First-principles data

Calculations on ordered BaTe0.5S0.5 [P4/mmm] with PET-OMAD-S (machine-learned potential) yield an orientation-averaged linear thermal expansion coefficient α_L(300 K) of 22.23 ×10⁻⁶ K⁻¹, a heat-capacity-weighted average of the mode Grüneisen parameters at 300 K of 2.255, a constant-pressure heat capacity (Cp) at 300 K of 51.12 J/(mol K) and a S at 298.15 K of 95.98 J/(mol K).
Measurements on LiBi (P4/mmm) find a Sommerfeld coefficient of 2.9 mJ/(mol K²) (at a low temperature, from the heat capacity, on a single crystal). With PBEsol with the coupling to phonons, we obtain for LiBi [P4/mmm] a linear specific heat coefficient of 2.37 mJ/(mol K²).
With DFT (PBEsol), we obtain for L12 Au3Ag [Pm-3m] an orientation-averaged linear thermal expansion coefficient α_L(300 K) of 14.63 ×10⁻⁶ K⁻¹, a heat-capacity-weighted average of the mode Grüneisen parameters at 300 K of 2.908, a constant-pressure heat capacity (Cp) at 300 K of 102.24 J/(mol K) and a S at 298.15 K of 182.72 J/(mol K).
In experiments on RuSe2 (Pa-3) at ambient pressure, the linear thermal expansion coefficient is 8.87 10⁻⁶/K (powder, 298 K, X-ray diffraction), the heat capacity is 69.96 J/(mol K) (powder, 298.15 K, adiabatic calorimetry) and the standard entropy is 80.8 J/(mol K) (298.15 K, adiabatic calorimetry). With DFT (PBEsol), we obtain for pyrite-type ruthenium diselenide (RuSe2) (at 3 GPa) a lowest q = 0 optical phonon frequency ν_opt (minus sign if imaginary) of 136.8 cm-1, an orientation-averaged linear thermal expansion coefficient α_L(300 K) of 6.252 ×10⁻⁶ K⁻¹, a heat-capacity-weighted average of the mode Grüneisen parameters at 300 K of 1.488, a constant-pressure heat capacity (Cp) at 300 K of 68.67 J/(mol K) and a S at 298.15 K of 78.54 J/(mol K).
Calculations on CaGeP2S6 [P2_1] with a learned potential, harmonic, on a structure that the potential relaxed and DFT didn't yield an upper-to-lower edge frequency ratio of the lowest phonon band gap (machine-learning potential, 1 if no gap) of 1.26, a ZPE (MLIP) of 47.7 meV/atom and a vibrational entropy at 298 K from a machine-learning potential of 277 J/(mol K).
With r2SCAN, harmonic, we obtain for elpasolite (dipotassium sodium hexafluoroaluminate) (K2NaAlF6) an ω_upper/ω_lower of the lowest phonon gap (r2SCAN, 1 if none) of 1.04, a zero-point energy E_ZP from r2SCAN phonons of 50.4 meV/atom, a r2SCAN phonon entropy S_ph(298 K) of 254 J/(mol K) and an ω_tilt of the octahedra in r2SCAN (< 0 if imaginary) of 64 cm-1.
Calculations on NiYCaH5 [I4mm] (element: H) with a learned potential, harmonic, at constant volume, on a structure that the potential relaxed and DFT didn't yield a harmonic phonon heat capacity at 298 K calculated with a machine-learned potential of 101.6 J/(mol K).
With PBEsol, harmonic, we obtain for RaLiF3 [Pm-3m] a ratio of upper to lower edge frequency of the lowest phonon band gap (PBEsol, 1 if no gap) of 1, a harmonic ZPVE at the GGA-PBEsol level of 41.5 meV/atom and a phonon entropy at 298 K calculated with the PBEsol functional of 142.0 J/(mol K).
With PET-MAD, by thermodynamic integration, we obtain for PtLuGe [Pnma] a T_m (universal MLIP) of 1848 K, a heat of fusion by a universal potential of 97.8 kJ/mol and a volume change on fusion calculated with a universal interatomic potential of 9.1 %.
With r2SCAN, quasi-harmonic to first order, at constant pressure, with the electrons' part, if any, we obtain for RbNbMoO6 [P41] a constant-pressure heat capacity C_p at 300 K computed with the r2SCAN functional of 172.8 J/(mol K).
Calculations on PdRhAs [P4/nmm] with r2SCAN+rVV10, harmonic yield an ω_upper/ω_lower of the lowest phonon gap (r2SCAN, 1 if none) of 1, a zero-point energy E_ZP from r2SCAN phonons of 29.0 meV/atom and a r2SCAN phonon entropy S_ph(298 K) of 110.7 J/(mol K).
Calculations on GaMgSe2Br [P6_3mc] with a learned potential, harmonic, on a structure that the potential relaxed and DFT didn't yield an upper-to-lower edge frequency ratio of the lowest phonon band gap (machine-learning potential, 1 if no gap) of 1.21, a ZPE (MLIP) of 30.7 meV/atom and a vibrational entropy at 298 K from a machine-learning potential of 175.0 J/(mol K).
Experimentally, GaP (F-43m) has a linear thermal expansion coefficient of 5.3 10⁻⁶/K (zincblende, 300 K), a Grüneisen parameter of 0.76 (high-temperature value, thermal expansion), a heat capacity of 43.64 J/(mol K) and a standard entropy of 12.5 cal/(mol K) (298 K). With DFT (PBEsol), we obtain for gallium phosphide (GaP) an orientation-averaged linear thermal expansion coefficient α_L(300 K) of 4.879 ×10⁻⁶ K⁻¹, a heat-capacity-weighted average of the mode Grüneisen parameters at 300 K of 0.691, a constant-pressure heat capacity (Cp) at 300 K of 43.74 J/(mol K) and a S at 298.15 K of 52.56 J/(mol K).
Experimentally, ZnO (P63mc) at ambient pressure has a heat capacity of 40.44 J/(mol K) (300 K, handbook value). Experimentally, ZnO (hexagonal, P63mc) at ambient pressure has a linear thermal expansion coefficient of 5.9 10⁻⁶/K (298 to 773 K). Experimentally, ZnO (zincite, P63mc) at ambient pressure has a Grüneisen parameter of 0.814 (298 K) and a standard entropy of 43.64 J/(mol K) (298 K). Calculations on zinc oxide (ZnO) (at 8 GPa) with DFT (PBEsol) yield a lowest q = 0 optical phonon frequency ν_opt (minus sign if imaginary) of 77.54 cm-1, an orientation-averaged linear thermal expansion coefficient α_L(300 K) of 0.483 ×10⁻⁶ K⁻¹, a heat-capacity-weighted average of the mode Grüneisen parameters at 300 K of 0.091, a constant-pressure heat capacity (Cp) at 300 K of 39.04 J/(mol K) and a S at 298.15 K of 44.64 J/(mol K).
Calculations on HfMoC2 [P-3m1] with DFT (PBEsol) yield a lowest q = 0 optical phonon frequency ν_opt (minus sign if imaginary) of 86.75 cm-1, an orientation-averaged linear thermal expansion coefficient α_L(300 K) of 6.237 ×10⁻⁶ K⁻¹, a linear thermal expansivity normal to the c-axis at 300 K of 3.959 ×10⁻⁶ K⁻¹, a CTE ∥ c at 300 K of 10.79 ×10⁻⁶ K⁻¹, a heat-capacity-weighted average of the mode Grüneisen parameters at 300 K of 1.829 and a constant-pressure heat capacity (Cp) at 300 K of 79.80 J/(mol K).
With PET-OMAD-S (machine-learned potential), we obtain for half-Heusler titanium cobalt antimonide (TiCoSb) [F-43m] a lowest q = 0 optical phonon frequency ν_opt (minus sign if imaginary) of 231.7 cm-1, an orientation-averaged linear thermal expansion coefficient α_L(300 K) of 8.705 ×10⁻⁶ K⁻¹, a heat-capacity-weighted average of the mode Grüneisen parameters at 300 K of 1.656, a constant-pressure heat capacity (Cp) at 300 K of 69.69 J/(mol K) and a S at 298.15 K of 85.41 J/(mol K).
Calculations on ordered Cd0.75Hg0.25S [P-43m] with DFT (PBEsol) yield an orientation-averaged linear thermal expansion coefficient α_L(300 K) of 3.509 ×10⁻⁶ K⁻¹, a heat-capacity-weighted average of the mode Grüneisen parameters at 300 K of 0.419, a constant-pressure heat capacity (Cp) at 300 K of 46.50 J/(mol K) and a S at 298.15 K of 76.10 J/(mol K).
Calculations on Y3LiNa2S6 [C2/m] with DFT (PBEsol) yield an orientation-averaged linear thermal expansion coefficient α_L(300 K) of 21.36 ×10⁻⁶ K⁻¹, a heat-capacity-weighted average of the mode Grüneisen parameters at 300 K of 1.695, a constant-pressure heat capacity (Cp) at 300 K of 286.9 J/(mol K) and a S at 298.15 K of 363.0 J/(mol K).
Calculations on chalcopyrite copper aluminum ditelluride (CuAlTe2) (element: Te) with PBEsol, harmonic yield a ratio of upper to lower edge frequency of the lowest phonon band gap (PBEsol, 1 if no gap) of 1.06, a harmonic ZPVE at the GGA-PBEsol level of 29.5 meV/atom, a phonon entropy at 298 K calculated with the PBEsol functional of 149.6 J/(mol K), a PBEsol tellurium phonon band center of 115 cm-1, a mean force constant of Te (PBEsol) of 132 N/m and a one-dimensional root mean square displacement of tellurium atoms at 0 K (PBEsol) of 0.0397 Å.
With PBEsol, harmonic, we obtain for InVO4 [Cmcm] a ratio of upper to lower edge frequency of the lowest phonon band gap (PBEsol, 1 if no gap) of 1.32, a harmonic ZPVE at the GGA-PBEsol level of 71.4 meV/atom and a phonon entropy at 298 K calculated with the PBEsol functional of 119.4 J/(mol K).
Calculations on IrRhNaAs2 [I-4m2] (element: Na) with PET-MAD, harmonic, on a structure that the potential relaxed and DFT didn't yield an upper-to-lower edge frequency ratio of the lowest phonon band gap (machine-learning potential, 1 if no gap) of 1.15, a ZPE (MLIP) of 28.1 meV/atom, a vibrational entropy at 298 K from a machine-learning potential of 185.0 J/(mol K), an average vibrational frequency of Na from a machine-learning potential of 106 cm-1 and a MLIP-predicted mean force constant ⟨k⟩ of Na atoms of 16 N/m.
With PET-MAD, anharmonic (SCPH), on a structure that the potential relaxed and DFT didn't, we obtain for RhMg2H6 [Fm-3m] (temperature: 50) a SCPH vibrational entropy S_vib at 50 K (MLIP) of 6.3 J/(mol K) and a temperature above which the structure is dynamically stable by SCPH with a machine-learning interatomic potential of 0.0 K.
With DFT (PBEsol), we obtain for ordered NbAs0.5P1.5 [Cm] an orientation-averaged linear thermal expansion coefficient α_L(300 K) of 5.712 ×10⁻⁶ K⁻¹, a heat-capacity-weighted average of the mode Grüneisen parameters at 300 K of 1.201, a constant-pressure heat capacity (Cp) at 300 K of 65.73 J/(mol K) and a S at 298.15 K of 68.25 J/(mol K).
With PBEsol, harmonic, at constant volume, we obtain for BeMg3Se4 [I-42m] a PBEsol harmonic phonon heat capacity C_V at 298 K of 178.4 J/(mol K).
Measurements on PbCl2 (Pnma) find a volume of 25.91 Å³/atom (diffraction). Measurements on PbCl2 (orthorhombic, Pnma) find a standard entropy of 136 J/(mol K). Calculations on lead chloride (PbCl2) [Fm-3m] (temperature: 300) with PET-OMAD, anharmonic (SCPH), at 300 K (on a structure that the potential relaxed and DFT didn't) yield a mean atomic volume at 300 K by SCPH with a machine-learned force field (MLFF) of 28.47 Å3/atom and a SCPH vibrational entropy S_vib at 300 K (MLIP) of 135.3 J/(mol K).
With PBEsol, harmonic, we obtain for LaBaNaCl6 [P3] a ratio of upper to lower edge frequency of the lowest phonon band gap (PBEsol, 1 if no gap) of 1, a harmonic ZPVE at the GGA-PBEsol level of 25.7 meV/atom, a phonon entropy at 298 K calculated with the PBEsol functional of 338.4 J/(mol K) and a PBEsol harmonic phonon heat capacity C_V at 298 K of 215.1 J/(mol K).
Calculations on sulvanite-type copper niobium selenide (Cu3NbSe4) with DFT (PBEsol) yield a lowest q = 0 optical phonon frequency ν_opt (minus sign if imaginary) of 73.01 cm-1, an orientation-averaged linear thermal expansion coefficient α_L(300 K) of 11.75 ×10⁻⁶ K⁻¹, a heat-capacity-weighted average of the mode Grüneisen parameters at 300 K of 0.791, a constant-pressure heat capacity (Cp) at 300 K of 189.44 J/(mol K) and a S at 298.15 K of 280.80 J/(mol K).
With PBEsol, harmonic, we obtain for ordered Zr0.5Ti0.5Te [P-6m2] (element: Te) a ratio of upper to lower edge frequency of the lowest phonon band gap (PBEsol, 1 if no gap) of 1.09, a harmonic ZPVE at the GGA-PBEsol level of 31.5 meV/atom, a phonon entropy at 298 K calculated with the PBEsol functional of 65.2 J/(mol K), a PBEsol tellurium phonon band center of 140 cm-1, a mean force constant of Te (PBEsol) of 166 N/m and a one-dimensional root mean square displacement of tellurium atoms at 0 K (PBEsol) of 0.0329 Å.
With PBEsol, harmonic, at constant volume, we obtain for TaHf2Ge2 [P4/mbm] (element: Ge) a PBEsol harmonic phonon heat capacity C_V at 298 K of 117.5 J/(mol K).
Calculations on InPS4 [I-4] with r2SCAN+rVV10, harmonic yield an ω_upper/ω_lower of the lowest phonon gap (r2SCAN, 1 if none) of 1.16, a zero-point energy E_ZP from r2SCAN phonons of 47.4 meV/atom and a r2SCAN phonon entropy S_ph(298 K) of 171.0 J/(mol K).
With DFT (PBEsol), we obtain for CaZn2As2 [P-3m1] a lowest q = 0 optical phonon frequency ν_opt (minus sign if imaginary) of 61.59 cm-1, an orientation-averaged linear thermal expansion coefficient α_L(300 K) of 14.11 ×10⁻⁶ K⁻¹, a linear thermal expansivity normal to the c-axis at 300 K of 11.79 ×10⁻⁶ K⁻¹, a CTE ∥ c at 300 K of 18.74 ×10⁻⁶ K⁻¹, a heat-capacity-weighted average of the mode Grüneisen parameters at 300 K of 1.403 and a constant-pressure heat capacity (Cp) at 300 K of 121.00 J/(mol K).
Calculations on Li5Ni3Si4 [P-3m1] with r2SCAN, harmonic, at constant volume yield a harmonic vibrational heat capacity at 298 K calculated with r2SCAN of 246 J/(mol K).